DFT results

compound	space group	case	method	remark	result	expt.
monoclinic Ta2Pt2SiGe	Pm	-	MACE-MPA-0 (machine-learned potential)	without LO-TO splitting	highest optical phonon frequency at Γ 331 cm-1	-
cubic YP(100) deposited on cubic BAs(110)	-	-	r²SCAN+rVV10 with HSE06 band edges	this method failed a lab check: a barrier's change between two metals on one substrate	Schottky barrier to the conduction band 1.21 eV; Schottky barrier to the valence band 0.545 eV	-
rhombohedral La2CoPtO6	R-3	-	r²SCAN+U	-	calculated lowest direct bandgap 2.43 eV; calculated Eg^SOC 2.26 eV	-
Fm-3m VH2(111) on Cmce Bi2TeO6(111)	-	-	r²SCAN+rVV10	this method failed a lab check: work of separation	separation work 1.52 J m-2	-
BaSrCr2O8	R-3	-	r²SCAN	-	effective longitudinal optical phonon frequency 32 meV	-
TaNb2Te6	Cm	-	r²SCAN+rVV10	-	stiffness coefficient c44 32.4 GPa; stiffness coefficient c55 21.7 GPa; stiffness coefficient c66 33.7 GPa; stiffness coefficient c15 2.3 GPa; stiffness coefficient c25 6.0 GPa; stiffness coefficient c35 24.1 GPa	-
monoclinic Ca3WO6	P21/c	-	AM05	-	mean atomic volume 13 Å³/atom	volume 12.91 Å³/atom (diffraction)
beta-TeO3	-	(01-12) slab, top layer a half-occupied layer of O, then O and Te	r²SCAN	-	surface formation energy 1.5 J m-2	-
trigonal RaMgCr2O8	P-3m1	-	r²SCAN	-	conduction-band effective mass parallel to the ab plane 5.1 m_e; electron m* (∥ c) 7.5 m_e	-
monoclinic BaZr2F10	C2/c	-	r²SCAN	-	heat of formation -4.1 eV per atom	-
Mn2AsP	P-6m2	-	r²SCAN	-	phosphorus 3p occupation number per atom 4.0; occupied P 3p band center relative to the Fermi level -3.96 eV	-
trigonal Cs3BaPb2Br9	P-3m1	-	r²SCAN+rVV10	-	E_above_hull 72 meV/atom; cohesive energy 3.32 eV per atom; mass per unit volume 4.25 g/cm³; formation energy with SOC -1.671 eV per atom	-
CuInO(PO4)	Pnma	at 600 K	r²SCAN	-	wavenumber below which modes carry 90% of the heat in a polycrystal with 100 nm grains 246 cm-1	-
tetragonal Y2Pd4ZnAl3	P-4m2	-	r²SCAN	-	ε′(633 nm) -11; ε2 at 633 nm 8.3	-
MnIrPtAu	Pmmm	-	PBEsol	not the ground state	heat of formation 0.0 eV per atom	-
SmOs2B2	Fddd	-	r²SCAN	-	plasma energy ħω_p 2.83 eV; rms band velocity at the Fermi level 3.83 ×10⁵ m/s; interconnect figure of merit ρλ 25.7 ×10⁻¹⁶ Ω m²; minimum plasma frequency 1.92 eV; maximum Drude plasma frequency 3.20 eV; ρλ product along the best axis 20.9 ×10⁻¹⁶ Ω m²	-
YBiHgO4	C2/m	-	r²SCAN	-	me* along b 0.93 m_e; electron effective mass at 4° from the a axis 1.5 m_e; effective electron mass at 4° to the ab-plane normal 3.9 m_e	-
SrCaTiO4	I4mm	-	r²SCAN	-	strongest IR peak position 41 cm-1; intensity of the strongest IR band 2292 km/mol; infrared intensity sum 10276 km/mol; wavenumber of the highest-lying longitudinal polar phonon 774 cm-1	-
orthorhombic K3AgH4	Imm2	-	PBEsol	-	mean atomic volume 19 Å³/atom	-
monoclinic Rb2KInF6	-	positive charge carriers (holes)	r²SCAN with spin–orbit coupling	The holes are so heavy that they may hop rather than move in bands, which the calculation assumes	thermoelectric power (TEP) at 300 K with doping of 1e+18 per cubic centimetre 827 μV K⁻¹; thermoelectric power (TEP) at 300 K with doping of 1e+19 per cubic centimetre 628 μV K⁻¹; thermoelectric power (TEP) at 300 K with doping of 1e+20 per cubic centimetre 430 μV K⁻¹; thermoelectric power (TEP) at 300 K with doping of 1e+21 per cubic centimetre 231 μV K⁻¹	-
tetragonal Li29Mg6Ni4	I4/mmm	(001) slab	r²SCAN	-	surface formation energy 0.4 J m-2	-
Sc4InN3	P63/mmc	-	r²SCAN	-	scandium 3d occupation number per atom 1.5; occupied Sc 3d band center relative to the Fermi level -3.23 eV; indium 5s occupation number per atom 1.2; occupied In 5s band center relative to the Fermi level -5.26 eV; indium 5p occupation number per atom 2.3; occupied In 5p band center relative to the Fermi level -2.37 eV	-
GaAlF4	C2/m	-	r²SCAN+rVV10	-	E_above_hull 136 meV/atom; cohesive energy 4.84 eV per atom; mass per unit volume 3.67 g/cm³	-
trigonal MoZnInF6	P312	(11-20) slab, 8.2-Å-thick slab	HSE06	-	magnetic moment 0.3 μB per atom	-
monoclinic Rb2Pa2NpSe6	C2/m	-	r²SCAN+rVV10	-	dNN(Pa–Se) 2.89 Å; dNN(Np–Se) 2.95 Å; dNN(Rb–Se) 3.44 Å	-
cubic RhSbS	P213	-	r²SCAN	-	dNN(Rh–S) 2.47 Å; dNN(Sb–S) 2.50 Å	-
Zr2CS MAX phase	-	C 1s photoelectron line	HSE06	-	Fermi-level-referenced binding energy (BE) 282.25 eV	-
triclinic Cu4O4N	P-1	-	r²SCAN+U+rVV10	-	bulk elastic modulus 58 GPa	-
amorphous O71.43Ta28.57	-	F_O, avg. over sites, EF = 0 at the VBM, F2 and O2 molecule references	r²SCAN	the same calculation in HSE06 failed its lab check; a learned potential made the glass	formation energy in charge state +1 -3.20 eV; formation energy in charge state 0 0.45 eV; formation energy in charge state -1 4.23 eV	-
tetragonal Zr2Pt2InSb	I-42d	-	r²SCAN with spin–orbit coupling	The undoped crystal's own electrons and holes change the coefficient by 10 μV/K or more up to 10¹⁹ per cm³ at 900 K, and the second set's often at heavier doping and lower temperature too. Those values hang on the gap, and on giving electrons and holes the same relaxation time. HSE06 gives these bands a gap of 1.16 eV	600 K thermoelectric power (TEP) without doping -56 μV K⁻¹; 900 K thermoelectric power (TEP) without doping -105 μV K⁻¹	-
hexagonal Hf6RhAs2	P-62m	-	r²SCAN	-	CIE 1976 lightness 78; a* (CIELAB colour) 3; CIELAB b* 3; CIELAB chroma 4	-
ordered inverse spinel MgIn2O4	P4122	(100) slab, top layer a half-occupied layer of O, then a half-occupied layer of In, a half-occupied layer of O and MgIn3O4	r²SCAN	-	surface formation energy 1.7 J m-2	-